Calculated properties

Q: What does r2SCAN meta-GGA give for SrRhPdAs2 [I-4m2, No. 119]?
A: The magnetic moment is 0.00 μB per atom.

Experimentally, BeO (P63mc) has a highest zone-centre phonon of 1097 cm⁻¹ (bromellite, Raman).
Task: estimate the r2SCAN meta-GGA result for wurtzite beryllium oxide [P63mc, No. 186] (remark: without LO-TO splitting).
Answer: maximum zone-center phonon frequency (no LO-TO splitting) 897 1/cm

Task: estimate the r2SCAN meta-GGA result for Co2IrPd2 [Immm, No. 71].
Answer: energy by which FM order is favored over the best competing order 18 meV per magnetic atom

Task: estimate the r2SCAN+rVV10 result for Li2Ti2CO2 [R-3m, No. 166].
Answer: solar absorptance of a flat surface 49 %, LSPR quality factor −ε′/ε″ (λ = 633 nm) 0.00, reflectivity at 633 nm 41 % and reflectivity difference ΔR between polarisations at λ = 633 nm 6 points

Experiment gives CuS (P63/mmc) a density of 4.6 g/cm³ (288 to 298 K) and a cohesive energy of 670.2 kJ/mol (298 K).
Task: estimate the r2SCAN meta-GGA result for copper monosulfide [R-3m, No. 166].
Answer: ρ 4.55 g/cm³, energy relative to the most stable decomposition products 51 meV atom⁻¹, atomisation energy per atom 3.66 eV/atom and density of states at the Fermi level 0.38 per eV per atom

Q: What does r2SCAN+rVV10 give for Mg2Al2Se5 [P-3m1, No. 164]?
A: The E_exf per unit area is 14.5 meV/Å^2.

Task: estimate the DD-r2SCANH with spin-orbit coupling result for KLuO2 [R-3m, No. 166].
Answer: E_g^dir − E_g (DD-r2SCANH) 0.00 eV

Q: What does r2SCAN+rVV10 with independent particles and r2SCAN+rVV10's gap give for In2TeSe2 [I41md]?
A: The independent-particle electronic dielectric constant is 6.78 and the difference in optical absorption threshold between polarizations is 0.50 eV.

Task: estimate the a learned potential, quasi-harmonic to first order, on a structure that the potential relaxed and DFT didn't result for MgGe2F6 [P21/c, No. 14].
Answer: direction-averaged linear CTE at 300 K (MLIP) 28.4 10⁻⁶/K, MLIP-predicted mode-averaged Gruneisen parameter at T = 300 K 0.56 and thermal pressure coefficient αK_T at 300 K (MLIP) 1.07 MPa/K

Task: estimate the DFT (PBE) result for the FeSeS (100) surface [Pmn21, No. 31] (6.9 Å thick film) (remark: doubtful: the gap is so narrow that the bands may be crossed or inverted).
Answer: computed lowest direct bandgap 0.077 eV

In the lab, unstrained BAsO4 (I-4) shows a volume of 11.26 Å³/atom (diffraction).
Q: What does PBE+D3(BJ) give for cristobalite-type BAsO4 [I-4] (+1% biaxial strain in the (001) plane)?
A: The cell volume per atom is 11.7 Å³/atom.

Measurements on WC (P-6m2) find a resistivity of 19 μΩ cm and a resistivity of 19.2 μΩ cm (WC type).
Q: What does DFT (PBEsol) give for hexagonal tungsten carbide [P-6m2, No. 187]?
A: The phonon-limited basal-plane resistivity at 300 K is 11.15 micro-ohm cm, the c-axis electron-phonon resistivity at 300 K is 11.21 micro-ohm cm, the electron-phonon interaction constant lambda is 0.157 and the electron MFP at 300 K is 25.09 nm.

Task: estimate the r2SCAN+U result for RbNiPO4 [Pna21, No. 33].
Answer: ρ 3.83 g/cm³ and energy relative to the most stable decomposition products 26 meV atom⁻¹

Task: estimate the r2SCAN meta-GGA result for Rb2Al2H3 [C2/m, No. 12].
Answer: energy relative to the most stable decomposition products 62 meV atom⁻¹

Q: What does DFT (PBEsol) give for BaMg2Sb2 [P-3m1, No. 164]?
A: The minimum optical phonon frequency ω_min at the Γ point (imaginary modes negative) is 69.81 1/cm, the isotropic average of the lattice thermal conductivity tensor at 300 K is 6.317 W/m·K, the in-plane (⊥ c) lattice thermal conductivity at 300 K is 6.484 W/m·K, the lattice thermal conductivity κ_L along c at 300 K is 5.981 W/m·K and the average lattice thermal conductivity of the isotopically pure crystal at 300 K is 6.436 W/m·K.

Experimentally, SnS2 (berndtite, P-3m1) has a bulk modulus of 29 GPa (single crystal, linear P-V fit to 5 GPa, static compression).
Task: estimate the PBE+D3(BJ) result for 2H-tin disulfide [P-3m1, No. 164] (+1% biaxial strain parallel to (0001)).
Answer: bulk modulus B 35 GPa